DFT results

When InMoO₄ (Cmmm) is calculated with r2SCAN, the calculated energy gap is 0.7 eV.

When Ba₂CaPbTe₄ (P2/m) is calculated with ωB97X, the calculated energy gap is 6.6 eV.

We ran HSE06 on C₁₄H₁₇FO₄ (P1̄) and found that its calculated energy gap is 4.7 eV.

We ran HSE06 on HoAcO₃ (Pnma) (remark: 4f levels left out) and found that its calculated energy gap is 5.8 eV.

When NpCuPO (P4/nmm) is calculated with OFR2, the calculated energy gap is 0.0 eV.

When Tl2Ba4Cu2HgO10 (I4/mmm) is calculated with r2SCAN+U, the calculated energy gap is 0.4 eV.

We ran HSE12 on chalcopyrite magnesium silicon arsenide (I4̄2d) and found that its calculated energy gap is 2.0 eV. In the lab, MgSiAs2 (I-42d) shows a band gap of 1.83 eV.

When As4S3O (P1) is calculated with N12-SX, the calculated energy gap is 1.1 eV.

When SrCa₂SnH₂ (Cmcm) is calculated with HSE06, the calculated energy gap is 0.5 eV.

When In₅C₃N (P6₃mc) (biaxial ε∥ = +1.5%, (101̄0) plane) is calculated with PBEsol, the calculated energy gap is 0.0 eV.

We ran HSE06 on BaMnB₂O₅ (P2₁/c) and found that its calculated energy gap is 4.3 eV.

We ran HSE06 on NaHg₂Cl₅ (P1) and found that its calculated energy gap is 3.4 eV.

We ran HSE06 on NbS (P-6m2) (-1% biaxial strain in the (10-10) plane) and found that its calculated energy gap is 0.0 eV.

We ran HSE06 on Rb₃NaZn₂F₈ (P3̄m1) and found that its calculated energy gap is 7.2 eV.

When ZnPtRh2O6 (Cmmm) is calculated with HSE06, the calculated energy gap is 0.0 eV.

We ran HSE06 on Tl2PrBiS4 (P2/m) (remark: 4f levels left out) and found that its calculated energy gap is 1.4 eV.